Simulation summary

Experimentally, Mn2 Ti1 (P63/mmc) has a volume of 13.38 Å³/atom (diffraction). LDA predicts that Mn2 Ti1 [Fd-3m, cubic] (spin arrangement: tetrahedral) (remark: doubtful) has a V/N of 12 Å³/atom.
LDA gives Mg1 S2 Zr1 [P63/mmc, hexagonal] a V/N of 17 Å³/atom.
r2SCAN predicts that Hf1 Ni1 Pt1 Zn1 [F-43m, cubic] (+1% (111) biaxial strain) has a V/N of 15 Å³/atom.
Measurements on Fe3Pt (Pm-3m) find a volume of 14.49 Å³/atom (diffraction). PET-OMat-S (machine-learned potential) predicts that L12 Fe3Pt [Pm-3m, cubic] has a V/N of 13 Å³/atom.
PET-OMat-S (machine-learned potential) predicts that CoNi2 [C2/m] has a V/N of 11 Å³/atom.
Experiment gives As1 Cs3 (P63cm) a volume of 46.77 Å³/atom (293 K, diffraction). r2SCAN predicts that As1 Cs3 [Fm-3m, cubic] has a V/N of 43 Å³/atom.
Experiment gives Se (P3121) a volume of 27.26 Å³/atom (diffraction). r2SCAN predicts that Se [P3121] (remark: doubtful: it relaxed to a cell whose proportions differ from the given one's by over 8%) has a V/N of 29 Å³/atom.
r2SCAN+SOC gives Cu1 Ge2 La2 Pd1 [P-6m2, hexagonal] (at 3 GPa) a V/N of 22 Å³/atom.
r2SCAN gives Ag2 Hf1 Li1 Na1 S4 [P-42m, tetragonal] a V/N of 25 Å³/atom.
LDA gives Bi2 Ca3 O2 Sr2 [P-4m2, tetragonal] a V/N of 25 Å³/atom.
Experimentally, unstrained BP (F-43m) has a volume of 11.68 Å³/atom (diffraction). HSE06 predicts that zinc-blende BP (uniaxial strain ∥ [001]: -2.4%) has a V/N of 11 Å³/atom.
PET-OMat-S (machine-learned potential) predicts that In1 Rh3 [I4/mmm, tetragonal] has a V/N of 15 Å³/atom.
r2SCAN+rVV10 gives C3 Li1 Te2 Y1 [P21/m, monoclinic] a V/N of 20 Å³/atom.
r2SCAN+rVV10 gives Ba1 O1 Sr1 Te1 [Cmcm, orthorhombic] a V/N of 30 Å³/atom.
HSE06 gives HfMoGe [Pnma] (-1% biaxial strain in the (010) plane) a V/N of 17 Å³/atom.
r2SCAN predicts that Mg6 N1 P1 Sb2 [Fm-3m, cubic] has a V/N of 19 Å³/atom.
r2SCAN+U predicts that Ge1 O5 Rb1 U1 [C2/c, monoclinic] has a V/N of 17 Å³/atom.
HISS+SOC gives Cu1 Rh2 Ta1 [Fm-3m, cubic] a V/N of 14 Å³/atom.
r2SCAN+U+rVV10 gives CoSeO3·H2O [P21/c] a V/N of 11 Å³/atom.
r2SCAN predicts that Bi2 Cd1 Cs1 Mn1 [P42/mmc, tetragonal] has a V/N of 35 Å³/atom.
r2SCAN predicts that Pt1 Ta1 [P4/mmm, tetragonal] has a V/N of 16 Å³/atom.
r2SCAN predicts that ZrNbMo2 [P4/mmm] has a V/N of 18 Å³/atom.
rev-vdW-DF2 gives ordered GePoTe0.5S0.5 [Pm, monoclinic] (superlattice, 1/1 stacking) a V/N of 29 Å³/atom.
r2SCAN+rVV10 predicts that C4H20B20Te4 [P-1, triclinic] has a V/N of 11 Å³/atom.